Computed values

AsBiO10PSb (P1)
functional: DFT (PBE)
mass density: 4.985 g cm⁻³
mean nearest-neighbor separation: 1.738 angstrom
cell length a: 5.442 angstrom
lattice constant b: 5.660 angstrom
cell parameter along the c axis: 7.331 angstrom
average distance between As and its 4 nearest neighbours: 1.721 angstrom

LaPt5As (R-3m)
functional: r2SCAN meta-GGA
mass density: 15.63 g cm⁻³
cohesive energy Ec: 5.74 eV atom⁻¹
density of states at the Fermi level: 0.34 per eV per atom

GaMn4Nb4Sb3 (P-43m)
functional: DFT (PBE)
mass density: 7.74 g cm⁻³
energy above the lowest-energy combination of other phases: 204 meV/atom
cohesive energy Ec: 4.54 eV atom⁻¹
density of states at the Fermi level: 0.53 per eV per atom

Al4FeMo (P6422)
functional: r2SCAN meta-GGA
mass density: 4.98 g cm⁻³
energy above the lowest-energy combination of other phases: 151 meV/atom
cohesive energy Ec: 4.28 eV atom⁻¹
density of states at the Fermi level: 0.51 per eV per atom

Pt2Se5Br4 (P2/m)
functional: r2SCAN+D4
mass density: 6.53 g cm⁻³
energy above the lowest-energy combination of other phases: 62 meV/atom
density of states at the Fermi level: 0.18 per eV per atom

AlCs2F6Na (R-3m)
functional: DFT (PBE)
mass density: 4.11 g cm⁻³
energy above the lowest-energy combination of other phases: -25 meV/atom
cohesive energy Ec: 4.44 eV atom⁻¹

GaSeBr (P21/c)
functional: rev-vdW-DF2
mass density: 4.52 g cm⁻³
energy above the lowest-energy combination of other phases: -31 meV/atom
expt.: GaSeBr (phase not stated): density = 3.96 g/cm³

Rh9Ti7 (C2/m)
functional: r2SCAN meta-GGA
mass density: 8.96 g cm⁻³
cohesive energy Ec: 5.92 eV atom⁻¹
density of states at the Fermi level: 0.60 per eV per atom

CrMn3S4 (Pm)
functional: r2SCAN+rVV10
mass density: 3.45 g cm⁻³
energy above the lowest-energy combination of other phases: 93 meV/atom
cohesive energy Ec: 4.27 eV atom⁻¹
density of states at the Fermi level: 0.22 per eV per atom

C2ReU2 (I4/mmm)
functional: r2SCAN meta-GGA
mass density: 15.19 g cm⁻³
cohesive energy Ec: 6.92 eV atom⁻¹
density of states at the Fermi level: 1.07 per eV per atom

Ac2S5Zr (Pbam)
functional: r2SCAN meta-GGA
mass density: 5.98 g cm⁻³
cohesive energy Ec: 5.72 eV atom⁻¹

Zr2H2O3 (R-3m)
functional: vdW-DF3-opt2
mass density: 5.05 g cm⁻³
energy above the lowest-energy combination of other phases: 133 meV/atom

MnPTi (P-62m), nonmagnetic calculation
functional: r2SCAN meta-GGA
mass density: 6.03 g cm⁻³
cohesive energy Ec: 4.70 eV atom⁻¹
density of states at the Fermi level: 0.719 per eV per atom

Sc2Co3Si (P63/mmc)
functional: DFT (PBE)
mass density: 6.01 g cm⁻³
energy above the lowest-energy combination of other phases: -12 meV/atom
cohesive energy Ec: 5.25 eV atom⁻¹
density of states at the Fermi level: 0.79 per eV per atom

B2CaO4 (Ima2)
functional: r2SCAN meta-GGA
mass density: 3.32 g cm⁻³
cohesive energy Ec: 6.57 eV atom⁻¹
expt.: B2CaO4 (calciborite, Pccn): density = 2.87 g/cm³ (single crystal, X-ray density, X-ray diffraction)

Ta2Ru4BeAs (P4/mmm)
functional: r2SCAN meta-GGA
mass density: 12.46 g cm⁻³
cohesive energy Ec: 6.32 eV atom⁻¹
density of states at the Fermi level: 0.51 per eV per atom

CuGe2IrPr (P4/nmm)
functional: DFT (PBE)
mass density: 9.59 g cm⁻³
density of states at the Fermi level: 0.48 per eV per atom

KLiSe (P4/nmm)
functional: DFT (PBEsol)
mass density: 2.907 g cm⁻³
mean nearest-neighbor separation: 2.851 angstrom
cell length a: 4.458 angstrom
cell parameter along the c axis: 7.186 angstrom
mean Se-site bond distance (CN = 4): 2.625 angstrom
expt.: a = 4.517, c = 7.241 Å (diffraction)

BiCl3 (Pnma)
functional: r2SCAN+rVV10
mass density: 5.04 g cm⁻³
cohesive energy Ec: 2.84 eV atom⁻¹
expt.: BiCl3 (phase not stated): density = 4.75 g/cm³ (298 K), cohesive energy = 2.47 eV per atom (heats of formation)

LiLuN4Si2 (Pc)
functional: r2SCAN meta-GGA
mass density: 5.51 g cm⁻³
energy above the lowest-energy combination of other phases: 55 meV/atom
cohesive energy Ec: 5.75 eV atom⁻¹

K3NiOTe (P21/m)
functional: r2SCAN meta-GGA
mass density: 2.94 g cm⁻³
energy above the lowest-energy combination of other phases: 45 meV/atom
cohesive energy Ec: 3.18 eV atom⁻¹

O6PbS3 (C2)
functional: DFT (PBE)
mass density: 3.52 g cm⁻³
energy above the lowest-energy combination of other phases: 74 meV/atom
cohesive energy Ec: 4.19 eV atom⁻¹

CdI2-type I2Mg
functional: r2SCAN+rVV10
mass density: 4.49 g cm⁻³
energy above the lowest-energy combination of other phases: -654 meV/atom
cohesive energy Ec: 2.80 eV atom⁻¹
expt.: density = 4.43 g/cm³ (hexagonal), cohesive energy = 180 kcal/mol

Cs2Pd2Pt (P-3m1)
functional: r2SCAN meta-GGA
mass density: 5.45 g cm⁻³
energy above the lowest-energy combination of other phases: -7 meV/atom
cohesive energy Ec: 3.18 eV atom⁻¹
density of states at the Fermi level: 0.51 per eV per atom

LiBeN (P21/c)
functional: r2SCAN meta-GGA
mass density: 1.97 g cm⁻³
energy above the lowest-energy combination of other phases: -84 meV/atom
cohesive energy Ec: 4.39 eV atom⁻¹

AcCl2F (P63/mmc)
functional: rev-vdW-DF2
mass density: 5.23 g cm⁻³
energy above the lowest-energy combination of other phases: 37 meV/atom

Al3C3Mo4Tb2 (C2/m)
functional: r2SCAN meta-GGA
mass density: 7.51 g cm⁻³
energy above the lowest-energy combination of other phases: -45 meV/atom
density of states at the Fermi level: 0.51 per eV per atom

M-O4TaY
functional: DFT (PBE)
mass density: 7.37 g cm⁻³
energy above the lowest-energy combination of other phases: -51 meV/atom
cohesive energy Ec: 7.39 eV atom⁻¹
expt.: O4TaY (phase not stated): density = 7.5 g/cm³ (Nb-activated phosphor)

KFeO2 (Ima2)
functional: BEEF-vdW
mass density: 3.17 g cm⁻³

NiBe9 (R-3m)
functional: r2SCAN meta-GGA
mass density: 2.88 g cm⁻³
energy above the lowest-energy combination of other phases: 40 meV/atom
cohesive energy Ec: 3.99 eV atom⁻¹
density of states at the Fermi level: 0.14 per eV per atom

BeRb2Se2 (Ibam)
functional: r2SCAN+rVV10
mass density: 3.89 g cm⁻³
cohesive energy Ec: 3.42 eV atom⁻¹

Cl4GaI (C2/c)
functional: r2SCAN+D4
mass density: 2.90 g cm⁻³
energy above the lowest-energy combination of other phases: 24 meV/atom